Calculated properties

In experiments on Rh (phase not stated), the band gap is 0 eV (a metal, no gap). Calculations on Rh [No. 166] with r2SCAN yield a calculated bandgap of 0.0 eV.
Calculations on FeNi₂Pt [No. 139] with HSE06 yield a calculated bandgap of 0.0 eV.
As measured, KCl (Fm-3m) has a band gap of 8.5 eV (NaCl structure, approximate value). With HSE06, we obtain for rock salt KCl [No. 225] a calculated bandgap of 6.6 eV.
Calculations on the Li₄SrBi₂(112̄0) surface [No. 166] (4.8 Å thick) with HSE06 yield a calculated bandgap of 1.2 eV.
Calculations on RhTe₆Br₃ [No. 167] with HSE06+D3 yield a calculated bandgap of 1.7 eV.
Measurements on MgO2 (Pa-3) find an optical gap of 4.41 eV (nanostructure, UV-Vis absorption). With r2SCAN, we obtain for MgO₂ [No. 58] a calculated bandgap of 4.1 eV.
Calculations on RbMgBO3 [P213] with r2SCAN yield a calculated bandgap of 5.1 eV.
Calculations on RbK₂LaCl₆ [No. 146] (+4.5% [0001] uniaxial strain, lateral dimensions fixed) with r²SCANh yield a calculated bandgap of 6.6 eV.
With LDA, we obtain for TaCo4Cu [F-43m] (+3% biaxial strain in the (001) plane) a calculated bandgap of 0.0 eV.
With HSE06, we obtain for NaZnHf₂F₁₁ [No. 12] a calculated bandgap of 8.9 eV.
With r²SCAN+SOC, we obtain for LaYFe2CSi2 [Cm] (+1.2% uniaxial strain along [010]) a calculated bandgap of 0.0 eV.
Calculations on Ag₁₅P₄S₁₆Cl₃ [No. 220] (+3% biaxial strain parallel to (110), zero out-of-plane strain) with vdW-DF2 yield a calculated bandgap of 1.3 eV.
With HSE06, we obtain for K₂Sn₂O₃ [No. 155] a calculated bandgap of 1.7 eV.
Calculations on K₃RaBr₄ [No. 194] with r²SCAN+rVV10 yield a calculated bandgap of 0.0 eV.
With r²SCAN+U, we obtain for CdMn₂(P₂O₇)₂ [No. 2] a calculated bandgap of 1.7 eV.
Calculations on Au2CuSn4 [C2/m] (at 0.5 GPa) with r2SCAN yield a calculated bandgap of 0.0 eV.